formula; space group; case; method; remark; ΔH_f [eV per atom]; experiment
ThH₂I₂; R3̄m; -; r2SCAN+rVV10; -; -1.1; -
C₂H₆BF₄N₅; P1̄; -; r2SCAN+rVV10; -; -1.1; -
La₂PtO₅; I4/mcm; -; r²SCAN; -; -2.4; -
Ag₅Si; P6̄2m; -; GGA-PBEsol; -; 0.1; -
ordered Mg₂Sn₀.₅Ge₀.₅O₄; F4̄3m; -; HSE; -; -2.4; -
La3Al2O7; I4/mmm; -; r²SCAN; -; -3.5; -
beryllium carbonate; I4₁/acd; -; r2SCAN+rVV10; -; -2.1; BeCO3 (phase not stated): formation enthalpy -245 kcal/mol, or -2.12 eV/atom (298.15 K)
ordered Mg₀.₂Zn₀.₈Te; I4̄m2; -; SCAN; doubtful: it includes the strain energy of another functional's geometry; -0.6; -
KCoMn₂O₆; C2/m; -; r2SCAN+U; -; -1.8; -
L21 Cu₂NiSn; -; -; MACE-MPA-0 (a learned potential that was trained on PBE), at its own relaxed structure and not DFT's; -; 0.0; Cu2NiSn (alloy, Fm-3m): formation enthalpy -56.39 kJ/mol (298 K, tin solution drop calorimetry)
full-Heusler Ni₂NbSn; -; -; optB86b-vdW; -; -0.2; -
Y₂Ge; I4/mcm; -; r²SCAN; -; -0.7; -
YMg₄Cu; Pmma; -; r²SCAN; -; -0.1; -
LaₓY₁₋ₓScO₃ (x = 0.125); Pnma; statistically disordered mixed crystal; r²SCAN; -; -3.8; -
NaIBr₂; P6₃/mmc; -; HSE; -; -1.0; -
Ba₂AuAl₃; Fmmm; -; r²SCAN; -; -0.4; -
SrLaVO₄; Cmmm; -; OFR2; doubtful: it includes the strain energy of another functional's geometry; -3.1; -
CrRhAs₂; Pmc2₁; -; r²SCAN; -; -0.4; -
LaTl₅Po₄; C2/m; -; r2SCAN+rVV10; -; -0.5; -
Li2AgBiI6; R3; -; r²SCAN; -; -0.9; -
Na₂AgSbCl₆; R3; -; r2SCAN+rVV10; -; -1.4; -
WVSi₂C₄; P3m1; -; OFR2; doubtful: it includes the strain energy of another functional's geometry; 0.1; -
V2CuC; R3m; -; SOGGA; doubtful: it includes the strain energy of another functional's geometry; -0.2; -
Li3Nd3W2O12; Ia-3d; -; r²SCAN; -; -3.0; -